We ran r2SCAN shifted to the HSE06 gap on Rb<sub>2</sub>ReF<sub>6</sub> in P-3m1, no. 164 and found that its static index of refraction (electronic only) is 1.53, its ε<sub>inf</sub> is 2.34, its index of refraction at 589 nm is 1.54, its Δn(λ → ∞) is 0.022, its birefringence value (Δn) at λ = 589 nm is 0.023 and its Abbe value is 74. When Ba<sub>8</sub>Bi<sub>5</sub>S in I-4, no. 82 is calculated with r2SCAN+rVV10, the Ba 5d partial density of states at the Fermi level per eV per Ba atom is 0.25, the Bi 6s partial density of states at the Fermi level per eV per Bi atom is 0.005, the Bi 6p partial density of states at the Fermi level per eV per Bi atom is 1.25 and the S 3p partial density of states at the Fermi level per eV per S atom is 0.045. We ran r2SCAN meta-GGA on Nb<sub>6</sub>MnFe in I4/mmm, no. 139 and found that its minimum Nb–Fe interatomic distance is 2.75 Å, its minimum Nb–Mn interatomic distance is 2.75 Å and its first-neighbor distance r(Nb–Nb) is 2.80 Å. When holes in Na2C6O4Br2·4H2O in P-1 is calculated with HSE06 + spin-orbit coupling, the maximum PF/τ at 300 K is 15 ×10¹⁰ W/(m K² s), the maximum PF/τ at 600 K is 14 ×10¹⁰ W/(m K² s) and the maximum PF/τ at 900 K is 13 ×10¹⁰ W/(m K² s). We ran HSE06 hybrid DFT on MnGeO<sub>4</sub> in P2<sub>1</sub>/c, no. 14 and found that its calculated VBM–CBM gap is 2.7 eV. We ran r2SCAN+rVV10 on CeI3Br in No. 63 and found that its atomic volume is 43 Å³ per atom. When amorphous Sn<sub>0.77</sub>Zn<sub>0.13</sub>Mg<sub>0.1</sub>O<sub>1.77</sub> is calculated with r2SCAN meta-GGA (remark: a learned potential made the glass), the static dielectric constant ε<sub>0</sub> is 14.233. When Sc<sub>4</sub>Ru<sub>3</sub>In in P4/mmm, no. 123 is calculated with r2SCAN meta-GGA, the bulk modulus B<sub>0</sub> is 119 GPa. When FeCoAlSi in F-43m is calculated with r2SCAN meta-GGA, the CIE 1976 lightness is 75, the CIELAB a* is -1, the colour coordinate b* is 5 and the CIELAB chroma C* is 6. We ran r2SCAN meta-GGA on SrCu<sub>3</sub>Zn<sub>2</sub> in Cmcm, no. 63 and found that its mean Sr Bader volume is 19.7 Å^3, its mean Cu Bader volume is 17.5 Å^3 and its mean Zn Bader volume is 15.9 Å^3. We ran SevenNet-l3i5 (machine-learned potential) on MnPtO<sub>4</sub> in I4<sub>1</sub>md, no. 109 (remark: not the ground state) and found that its min. optical phonon freq. at Γ (imag. as negative) is 40.01 cm^-1. Measurements on Pt3Te4 (R-3m) find a volume of 23.21 Å³/atom (diffraction). We ran r2SCAN+rVV10 on mitrofanovite Pt3Te4 in R-3m and found that its atomic volume is 24 Å³ per atom. We ran r2SCAN meta-GGA on TiVAl<sub>6</sub> in P4/mmm, no. 123 and found that its imaginary dielectric function ε<sub>2</sub> (interband only) at 3 eV is 18 and its imaginary dielectric function ε<sub>2</sub> (interband only) at 5 eV is 16. When Mg<sub>2</sub>Ir<sub>5</sub>InSi<sub>2</sub> in P4/mbm, no. 127 is calculated with r2SCAN meta-GGA, the bare intraband plasma frequency ħω_p is 4.42 eV, the lowest bare plasma energy over all polarisations is 2.72 eV, the lowest bulk plasmon energy is 19.64 eV, the −Re(ε)/Im(ε) at a wavelength of 633 nm is 0.25 and the solar-weighted absorptance of an optically thick sample is 40 %. We ran r2SCAN meta-GGA on YMg<sub>4</sub>Ag in Pmma, no. 51 and found that its number of electrons per f.u. not assigned to any atom is 0.32. When Sc<sub>3</sub>S<sub>2</sub> in P6<sub>3</sub>mc, no. 186 is calculated with r2SCAN+rVV10, the atomic volume is 19 Å³ per atom. When RhIrSe<sub>6</sub> in P-1, no. 2 is calculated with r2SCAN meta-GGA, the principal component of the electric field gradient at the rhodium site is 4.71 ×10²¹ V/m² and the η of the EFG at Rh is 0.79. We ran r2SCAN meta-GGA on InTi<sub>4</sub>N<sub>2</sub>S in P-6m2, no. 187 and found that its mean In Bader volume is 25.6 Å^3, its mean Ti Bader volume is 9.5 Å^3, its mean N Bader volume is 12.0 Å^3 and its mean S Bader volume is 18.3 Å^3. We ran r2SCAN+rVV10 on cubic SrPd<sub>2</sub>(100) grown on fcc Cu(100) and found that its work of interfacial separation is 2.56 J m⁻², its shortest nearest-neighbor distance across the interface is 2.48 Å and its V<sub>CPD</sub> is -0.758 eV. When V<sub>6</sub>CoAu in Pm-3, no. 200 is calculated with r2SCAN meta-GGA, the bulk modulus B<sub>0</sub> is 176 GPa. We ran r2SCAN meta-GGA on Zr<sub>2</sub>Ta<sub>3</sub>Mo in R-3m, no. 166 and found that its DOS at E<sub>F</sub> with SOC is 1.21 per eV per atom. We ran r2SCAN meta-GGA on EuNiIn<sub>4</sub> in Cmcm, no. 63 and found that its bulk modulus B<sub>0</sub> is 62 GPa. We ran HSEsol on Heusler TiRu2Sn in Fm-3m and found that its atomic volume is 15 Å³ per atom. We ran r2SCAN+rVV10 on C<sub>12</sub>H<sub>14</sub>I<sub>2</sub>N<sub>2</sub> in P2<sub>1</sub>/c, no. 14 and found that its effective electron mass in the a direction is 4.5 m0 and its electron effective mass along [010] is 8.1 m0.